First-principles data

CoNi3Cu2Al6 (space group P4mm, no. 99), substitutional Au impurity at the Ni site (site 2 of 3), doped with 16.7% gold / r²SCAN / lattice parameter a 2.886 angstrom / unit-cell edge length c 17.92 angstrom / mean dopant-site bond length (CN = 8) 2.631 angstrom / volume change per atom 3.113 %
L12 TaIr3 (space group Pm-3m), at 4 GPa / r²SCAN / lattice parameter a 3.884 angstrom / mass density 21.47 g/cm^3 / average nearest-neighbour interatomic distance 2.746 angstrom / shortest Ir–neighbor distance in the first coordination shell 2.746 angstrom / longest Ir–X distance (X = first-shell neighbor) 2.746 angstrom / relative change in volume ΔV/V0 -1.107 % [measured: TaIr3 (Pm-3m) at ambient pressure: a = 3.886 Å (diffraction), density = 20.6 g/cm³ (approximate)]
RbTlBr3 (space group R-3, no. 148), substitutional Zn impurity at the Tl site (site 1 of 2), on 1 of 6 sublattice sites / r²SCAN / lattice parameter a 8.119 angstrom / unit-cell edge length c 19.23 angstrom / mean dopant-site bond length (CN = 6) 2.635 angstrom / volume change per atom -5.048 %
PdAl2 (space group Fm-3m, no. 225), substitutional W impurity at the Pd site, on 1 of 16 sublattice sites / r²SCAN / lattice parameter a 5.915 angstrom / mean dopant-site bond length (CN = 8) 2.596 angstrom / volume change per atom 0.642 %